First-principles data

- CuTlTe2 (space group I-42d): DFT (r2SCAN) calculated band gap 0.00 eV [experiment: CuTlTe2 (phase not stated): band gap = 0.9 eV]
- W2S3Te (space group Pm, no. 6): HISS+SOC calculated band gap 1.30 eV
- YRhPdSi2 (space group I-4m2, no. 119): hybrid DFT (HSE06) calculated band gap 0.00 eV
- Mg2SnSiAs4 (space group I-4, no. 82): HISS calculated band gap 2.32 eV
- SrBi2O6 (space group P-31m), on the r2SCAN structure: G₀W₀@r²SCAN, plus r²SCAN's shift by spin-orbit coupling calculated band gap 3.14 eV [experiment: band gap = 1.93 eV (PbSb2O6 type)]
- MgZnO2 (space group Pna21): DFT (r2SCAN) calculated band gap 2.72 eV [experiment: MgZnO2 (alloy, P63mc): band gap = 4.5 eV (film)]
- BBi (space group P6_3mc, no. 186): HSE06 with spin-orbit coupling calculated band gap 0.38 eV
- Bi2Ti2O7 (space group Cc, no. 9): hybrid DFT (HSE06) calculated band gap 3.77 eV [experiment: Bi2Ti2O7 (Fd-3m): band gap = 3.0 eV]
- K4Y3US8 (space group R-3m, no. 166): hybrid DFT (HSE06) calculated band gap 1.06 eV
- TaVS (space group P2_1/c, no. 14): hybrid DFT (HSE06) calculated band gap 0.00 eV
- C22H32MnN12O10 (space group P-1, no. 2): hybrid DFT (HSE06) calculated band gap 3.20 eV
- GdMn2Si2 (100) (space group I4/mmm, no. 139), t_film = 3.9 Å: hybrid DFT (HSE06) calculated band gap 0.00 eV
- HfZrRuN3 (space group P3m1): DFT-LDA calculated band gap 0.00 eV
- Nb3O7F (space group Cmmm): hybrid DFT (HSE06) calculated band gap 2.98 eV
- SrGe3Te4 (space group Pm, no. 6): evGW0@r²SCAN calculated band gap 0.82 eV
- Cs2TlIrCl6 (space group Fm-3m, no. 225): hybrid DFT (HSE06) calculated band gap 3.18 eV
- Na2Zn3(SeO3)4 (space group C2/c), on the r2SCAN structure: G₀W₀@r²SCAN, plus r²SCAN's shift by spin-orbit coupling calculated band gap 6.34 eV
- CaCu3O4 (space group Cmmm, no. 65), -1.5% [010] uniaxial strain: DFT (r2SCAN) (remark: doubtful) calculated band gap 0.41 eV
- BiRhS2 (space group R-3m, no. 166): hybrid DFT (HSE06) calculated band gap 0.00 eV
- RaAs8 (space group P-1, no. 2): hybrid DFT (HSE06) calculated band gap 0.99 eV
- Ta3TiCr2Pt2 (space group I4mm, no. 107), lattice parameters set to Ta3TiMo2Pt2 values: hybrid DFT (HSE06) calculated band gap 0.00 eV
- B5N2P2As (space group Cm, no. 8): HISS calculated band gap 1.31 eV
- C6H12MgO14P2 (space group P-1, no. 2): hybrid DFT (HSE06) calculated band gap 4.72 eV
- PbThO4 (space group P2_1/c, no. 14): HSE06+D3 calculated band gap 2.51 eV